Simulation summary

Crystal, Space group, Case, Functional, Remark, Result, expt.
hexagonal La3AgSiS7, "P63, #173", -, DD-r2SCANH with spin-orbit coupling, -, calculated band gap 3.11 eV, -
rhombohedral CaCN2, "R-3m, #166", -, HSE06@PBE, -, calculated band gap 4.74 eV, -
rhombohedral LuYCl6, "R3, #146", -, G0W0 with the Bethe-Salpeter equation (from r2SCAN), -, energy of the lowest direct exciton by G0W0 and the Bethe-Salpeter equation 6.48 eV; calculated binding energy of the exciton that the optical gap counts 1.64 eV, -
2H-CuAlO2, -, -, r²SCAN, -, harmonic heat capacity per volume at 298 K by r2SCAN 2.93 MJ/(m³·K), -
breithauptite (NiSb), P63/mmc, -, LDA, -, volume 16.6 Å³/atom, volume = 17.28 Å³/atom (diffraction)
tetragonal Hg2SiTe4, "I-4, #82", -, HSE06, -, calculated band gap 1.27 eV, -
orthorhombic TaCoP, "Pnma, #62", -, r²SCAN, -, net magnetic moment 0.24 μB/atom, -
ScNbOs2, Fm-3m, -, r²SCAN, -, formation energy -0.52 eV/atom, -
orthorhombic Li4CuCl5, "Cmmm, #65", -, r2SCAN+rVV10, -, net magnetic moment 0.00 μB/atom, -
rock-salt HfN, "Fm-3m, #225", uniaxially strained by +1% along [001], PBEsol, -, "resistivity times mean free path, ρλ (in the basal plane) 6.434 10⁻¹⁶ Ω m²; resistivity times mean free path, ρλ (along c) 6.581 10⁻¹⁶ Ω m²; energy relative to the unstrained cell 1.998 meV/atom; uniaxial stress, positive in tension 5.560 GPa", -
tetragonal Ti2PtAl, "P4/mmm, #123", -, PBEsol, -, lowest optical phonon at the zone centre (negative if imaginary) 129.6 cm⁻¹, -
B1 LiCl, -, +1.2% (001) biaxial strain, HSE06@PBE, -, calculated band gap 7.76 eV, unstrained LiCl (Fm-3m): band gap = 9.4 eV
hexagonal NaAuTe, "P63/mmc, #194", -, r²SCAN, -, density 7.22 g/cm³; energy above competing phases 17 meV/atom; cohesive energy 2.87 eV/atom; states at Fermi level 0.03 per eV per atom, -
TlOs(PO4)2, P-3, -, r²SCAN, -, density 5.57 g/cm³; energy above competing phases 5 meV/atom; cohesive energy 5.12 eV/atom, -
zinc-blende InP, F-43m, "+2% uniaxial strain along [111], other dimensions held", Vashishta (force field), -, lowest optical phonon at the zone centre (negative if imaginary) 301.5 cm⁻¹, -
cubic Ru2CrSb, "Fm-3m, #225", -, r²SCAN, -, net magnetic moment 0.00 μB/atom, -
Cr2WMoO8, C2, -, r²SCAN, -, volume 14.1 Å³/atom, -
orthorhombic RbFeF3, "Cmmm, #65", -, r2SCAN+U, -, volume 14.5 Å³/atom, -
tetragonal CuGaI4, "I-4, #82", -, an optimally tuned hybrid with spin-orbit coupling, -, calculated band gap 3.82 eV, -
C15 SrRh2, -, -, WC, -, density of states within about 0.2 eV of the Fermi level 1.129 states/eV per atom, -
cubic LiScRh2, "Fm-3m, #225", -, r²SCAN, -, density 7.42 g/cm³; cohesive energy 4.73 eV/atom; states at Fermi level 0.37 per eV per atom, -
delafossite LaCuO2, -, -, PBE, -, calculated smallest direct gap 2.515 eV, -
Dion–Jacobson layered perovskite RbSr2Ta3O10, -, -, HSE06, -, calculated band gap 3.60 eV, -
NaNbMoO6, R3, -, r²SCAN, without LO-TO splitting, highest zone-center phonon frequency 969 cm-1, -